Computed values

PbI2 (space group Pnnm) was studied in r²SCAN+rVV10, where its total (electronic + ionic) dielectric constant equals 21.5. Measurements on PbI2 (P-3m1) find a static permittivity of 20.8.

Within r2SCAN, BaNa$_2$S$_4$Sn (space group I$\bar{4}$2m) is found to have a total (electronic + ionic) dielectric constant of 10.7.

AlGaPd$_2$Ta$_2$ (space group P$\bar{4}$m2) was studied in HSE06, where its total (electronic + ionic) dielectric constant equals 28.3.

HfS2 (space group Pnma) was studied in r²SCAN+rVV10, where its total (electronic + ionic) dielectric constant equals 26.3. Experiment gives HfS2 (CdI2 type, P-3m1) a static permittivity of 20.5 (in the basal plane, 298 K, from oscillator fit to reflectance, infrared reflectance).

Within PBE, willemite-II silicon nitride (space group I$\bar{4}$3d) is found to have a total (electronic + ionic) dielectric constant of 9.4. Measurements on Si3N4 (amorphous) find a static permittivity of 7.2 (298 K).

Within r2SCAN, AgGaGeSe$_4$ (space group I$\bar{4}$) is found to have a total (electronic + ionic) dielectric constant of 9.8.

Within PBEsol, Ag3VO4 (space group C2/c) (-0.75% biaxial strain in the (001) plane) (remark: doubtful) is found to have a total (electronic + ionic) dielectric constant of 12.0. When unstrained Ag3VO4 (C2/c) is measured, the static permittivity is 13 (polycrystal, 92% dense, 298 K, AC impedance spectroscopy).

gold(I) chloride (AuCl) (space group P4$_2$/ncm) was studied in PBE+D3(BJ), where its total (electronic + ionic) dielectric constant equals 6.0.

Ge$_2$N$_8$Si$_3$Sn (space group Pm) (-1.2% biaxial strain in the (010) plane) was studied in PBE, where its total (electronic + ionic) dielectric constant equals 10.6.

boron thiophosphate (BPS$_4$) (space group I222) was studied in r²SCAN+D4, where its total (electronic + ionic) dielectric constant equals 5.4.

Within r2SCAN, BaCuLaS$_3$ (space group Cmcm) is found to have a total (electronic + ionic) dielectric constant of 14.1.

Ca$_2$GaMgN$_3$ (space group Cm) was studied in r2SCAN, where its total (electronic + ionic) dielectric constant equals 14.7.

Within PBE, tetragonal yttrium oxychloride is found to have a total (electronic + ionic) dielectric constant of 20.3.

Within r²SCAN+rVV10, Cd$_2$MgP$_2$ (space group P$\bar{3}$m1) is found to have a total (electronic + ionic) dielectric constant of 33.6.

AlI$_3$Li$_2$Te (space group Cm) was studied in r²SCAN+rVV10, where its total (electronic + ionic) dielectric constant equals 5.8.

Rb2Th2P3F (space group R-3m) was studied in r2SCAN, where its total (electronic + ionic) dielectric constant equals 18.2.

KC4N3 (space group R-3c) was studied in r2SCAN, where its total (electronic + ionic) dielectric constant equals 4.9.

Within PBE+D3(BJ), MoS$_4$W (space group P$\bar{6}$m2) is found to have a total (electronic + ionic) dielectric constant of 12.3.

montroydite (mercuric oxide) (space group Pnma) was studied in PBEsol, where its total (electronic + ionic) dielectric constant equals 10.7. Measurements on HgO (Pnma) find a static permittivity of 12.6 (red, 298 K, at 100 kHz).

CsHf$_2$LiS$_5$ (space group Cm) was studied in r²SCAN+rVV10, where its total (electronic + ionic) dielectric constant equals 14.4.

Within r2SCAN, BiK$_2$ScTe$_4$ (space group P2/m) is found to have a total (electronic + ionic) dielectric constant of 19.7.

barium oxide (BaO) (space group P4/nmm) was studied in r2SCAN, where its total (electronic + ionic) dielectric constant equals 17.6. When BaO (Fm-3m) is measured, the static permittivity is 34 (298 K).

C$_2$SiTi (space group P3m1) was studied in PBEsol (remark: doubtful), where its total (electronic + ionic) dielectric constant equals 23.3.

rock-salt magnesium sulfide (+0.75% biaxial strain in the (111) plane) was studied in PBEsol, where its total (electronic + ionic) dielectric constant equals 15.1. In the lab, unstrained MgS (rock salt, Fm-3m) shows a static permittivity of 11.